First-principles data

Al6As7Ga (No. 160) | PBE | cell length a 4.056 Å | unit cell dimension c 69.50 Å | ρ 3.804 g/cm3 | mean NN distance 2.482 Å
cesium hexachloroplumbate(IV) (No. 225) | PBEsol | cell length a 10.42 Å | ρ 4.027 g/cm3 | mean NN distance 2.793 Å | shortest bond length from Cs to its first coordination sphere 3.684 Å | distance from cesium to the furthest atom in its first coordination sphere 3.684 Å; vs expt.: a = 10.44 Å (K2PtCl6 type (J1_1))
boron nitride (No. 187) | rVV10 | cell length a 2.516 Å | ρ 2.268 g/cm3 | mean NN distance 1.453 Å | shortest bond length from B to its first coordination sphere 1.453 Å | distance from boron to the furthest atom in its first coordination sphere 1.453 Å; vs expt.: a = 2.504, c = 6.661 Å (α, hexagonal); BN (cubic, F-43m): density = 3.48 g/cm³ (theoretical full density)
AsB2Sb (No. 160) | PBEsol | cell length a 3.546 Å | unit cell dimension c 17.41 Å | ρ 5.738 g/cm3 | mean NN distance 2.116 Å | shortest bond length from B to its first coordination sphere 2.055 Å | distance from boron to the furthest atom in its first coordination sphere 2.275 Å
B2 AlIr (No. 221), at 2.5 GPa | PBEsol | cell length a 2.981 Å | ρ 13.74 g/cm3 | mean NN distance 2.581 Å | shortest bond length from Ir to its first coordination sphere 2.581 Å | distance from iridium to the furthest atom in its first coordination sphere 2.581 Å | volumetric change -0.975 %; vs expt.: AlIr (Pm-3m) at ambient pressure: a = 2.988 Å (polycrystal, X-ray diffraction); AlIr (Pm-3m) at ambient pressure: density = 13.709 g/cm³ (X-ray)
Al3As5Ga3Sb (No. 156), Si_Ga (site 2 of 3), 16.7% Si doping | PBE | cell length a 4.147 Å | unit cell dimension c 19.97 Å | mean distance between the dopant and its 4 nearest neighbours 2.451 Å | relative change in volume per atom -0.175 %
BeS2Zn (No. 115) | PBEsol | cell length a 3.589 Å | unit cell dimension c 5.157 Å | ρ 3.462 g/cm3 | mean NN distance 2.171 Å
zincblende cadmium sulfide, (111) in-plane biaxial strain of +1% | PBEsol | cell length a 5.856 Å | ρ 4.780 g/cm3 | mean NN distance 2.532 Å | shortest bond length from Cd to its first coordination sphere 2.532 Å | distance from cadmium to the furthest atom in its first coordination sphere 2.537 Å | strain perpendicular to the (111) plane -0.914 %; vs expt.: unstrained CdS (cubic, F-43m): a = 5.82 Å (X-ray diffraction), density = 4.83 g/cm³ (298 K)
hexagonal lanthanum oxysulfide, (0001) in-plane biaxial strain of +3% | PBEsol | cell length a 4.136 Å | unit cell dimension c 6.691 Å | ρ 5.727 g/cm3 | mean NN distance 2.477 Å | shortest bond length from La to its first coordination sphere 2.338 Å | distance from lanthanum to the furthest atom in its first coordination sphere 2.464 Å; vs expt.: unstrained La2O2S (P-3m1): density = 5.77 g/cm³; unstrained La2O2S (hexagonal, P-3m1): a = 4.045 Å
β-tin Si (I41/amd) | PBEsol | cell length a 4.781 Å | unit cell dimension c 2.634 Å | ρ 3.098 g/cm3 | mean NN distance 2.480 Å | mean separation ⟨d⟩ between silicon and its 6 closest neighbors 2.531 Å; vs expt.: Si (α): density = 2.33 g/cm³ (298 K)
ordered ZnTe0.25Se0.5S0.25 (No. 111) | PBEsol | cell length a 5.676 Å | unit cell dimension c 5.682 Å
GePtZr (No. 216), (111) in-plane biaxial strain of +2% | PBEsol | cell length a 6.179 Å | ρ 10.11 g/cm3 | mean NN distance 2.632 Å | shortest bond length from Ge to its first coordination sphere 2.624 Å | distance from germanium to the furthest atom in its first coordination sphere 2.693 Å | strain perpendicular to the (111) plane -1.540 %
rocksalt titanium nitride (No. 225) | PBEsol | cell length a 4.205 Å | ρ 5.529 g/cm3 | mean NN distance 2.102 Å | shortest bond length from N to its first coordination sphere 2.102 Å | distance from nitrogen to the furthest atom in its first coordination sphere 2.102 Å; vs expt.: a = 4.246 Å (cubic, 298 K), density = 5.39 g/cm³
211 MAX phase AlCNb2 | PBE | cell length a 3.118 Å | unit cell dimension c 13.94 Å | ρ 6.364 g/cm3 | mean NN distance 2.359 Å | min. internuclear distance 2.187 Å; vs expt.: a = 3.107, c = 13.888 Å (X-ray diffraction), density = 6.5 g/cm³
AlInO3 (No. 160) | PBEsol | cell length a 3.242 Å | unit cell dimension c 17.93 Å | ρ 5.791 g/cm3 | mean NN distance 1.938 Å | shortest bond length from O to its first coordination sphere 1.872 Å | distance from oxygen to the furthest atom in its first coordination sphere 1.898 Å
yttrium hexaboride (No. 221), Sr_Y, on 1 of 8 sublattice sites | PBE | cell length a 4.108 Å | mean distance between the dopant and its 24 nearest neighbours 3.028 Å | relative change in volume per atom 0.788 %
potassium tantalate (No. 221), at 5 GPa | PBEsol | cell length a 3.959 Å | ρ 7.171 g/cm3 | mean NN distance 2.144 Å | shortest bond length from Ta to its first coordination sphere 1.980 Å | distance from tantalum to the furthest atom in its first coordination sphere 1.980 Å | volumetric change -2.299 %; vs expt.: KTaO3 (cubic perovskite, Pm-3m) at ambient pressure: a = 3.989 Å, density = 7.022 g/cm³ (calculated from crystal structure)
rocksalt silver bromide (No. 225) | PBEsol | cell length a 5.675 Å | ρ 6.823 g/cm3 | mean NN distance 2.838 Å | mean separation ⟨d⟩ between silver and its 6 closest neighbors 2.838 Å; vs expt.: a = 5.78 Å (cubic), density = 6.47 g/cm³ (face centered cubic)
CGeSi2 (No. 115) | PBEsol | cell length a 3.484 Å | unit cell dimension c 9.949 Å | ρ 3.872 g/cm3 | mean NN distance 2.108 Å | min. internuclear distance 1.984 Å
B2 YZn (Pm-3m) | PBEsol | cell length a 3.521 Å | ρ 5.867 g/cm3 | mean NN distance 3.050 Å; vs expt.: a = 3.577 Å
rock-salt TiC (Fm-3m), Hf substituting for Ti, 1 in 16 | PBEsol | cell length a 4.316 Å | mean distance between the dopant and its 6 nearest neighbours 2.205 Å | relative change in volume per atom 1.605 %
L12 Pt3Sn (No. 221), at 8 GPa | PBEsol | cell length a 3.964 Å | ρ 18.77 g/cm3 | mean NN distance 2.803 Å | shortest bond length from Sn to its first coordination sphere 2.803 Å | distance from tin to the furthest atom in its first coordination sphere 2.803 Å | volumetric change -3.148 %; vs expt.: Pt3Sn (Pm-3m) at ambient pressure: a = 4 Å (diffraction)
Cu3NiPt2 (No. 164) | PBE | cell length a 2.691 Å | unit cell dimension c 12.73 Å | ρ 13.30 g/cm3 | mean NN distance 2.597 Å | shortest bond length from Ni to its first coordination sphere 2.650 Å | distance from nickel to the furthest atom in its first coordination sphere 2.691 Å
As2BGa (No. 115), (001) in-plane biaxial strain of -2.4% | r²SCAN | cell length a 3.573 Å | unit cell dimension c 5.441 Å | ρ 5.506 g/cm3 | mean NN distance 2.191 Å | shortest bond length from Ga to its first coordination sphere 2.373 Å | distance from gallium to the furthest atom in its first coordination sphere 2.373 Å
delafossite CuO2Rh, (0001) in-plane biaxial strain of +1.6% | r²SCAN | cell length a 3.139 Å | unit cell dimension c 16.87 Å | ρ 6.869 g/cm3 | mean NN distance 1.887 Å | shortest bond length from Rh to its first coordination sphere 2.061 Å | distance from rhodium to the furthest atom in its first coordination sphere 2.061 Å; vs expt.: unstrained CuO2Rh (R-3m): a = 3.082, c = 17.094 Å (powder X-ray diffraction at room temperature)
ordered Sn0.5Ge0.5S0.5Se1.5, two-dimensional structure | r²SCAN | cell length a 3.681 Å | b lattice parameter 6.378 Å | thickness between the outermost atoms 3.131 Å
CuAl3 (Cmmm) | PBEsol | cell length a 5.448 Å | b lattice parameter 7.774 Å | unit cell dimension c 2.783 Å | ρ 4.071 g/cm3 | mean NN distance 2.724 Å
NbSi3C4 (P3m1), V substituting for Nb, 1 in 4 | r²SCAN | cell length a 3.121 Å | unit cell dimension c 10.56 Å | mean distance between the dopant and its 4 nearest neighbours 1.979 Å | relative change in volume per atom -1.391 %
Ge3NaP3 (No. 26), (001) in-plane biaxial strain of -3% | PBE | cell length a 3.560 Å | b lattice parameter 8.246 Å | unit cell dimension c 10.83 Å | ρ 3.488 g/cm3 | mean NN distance 2.443 Å | shortest bond length from P to its first coordination sphere 2.342 Å; vs expt.: Ge3NaP3 (Pmc21): a = 3.628, b = 8.407, c = 10.332 Å (93 K, diffraction, on the paper's own axes)
KCo2In9 (P6/mmm), Fe substituting for Co, 1 in 4 | PBEsol | cell length a 8.731 Å | unit cell dimension c 4.189 Å | mean distance between the dopant and its 9 nearest neighbours 2.713 Å | relative change in volume per atom 0.399 %
CrN4Ti3 (No. 221), Cl_N (next to 6 Ti), 25% Cl doping | PBEsol | cell length a 4.392 Å | mean distance between the dopant and its 6 nearest neighbours 2.241 Å | relative change in volume per atom 16.34 %
PbCl2, sheet | PBE | cell length a 4.386 Å | mean NN distance 2.940 Å | thickness between the outermost atoms 2.989 Å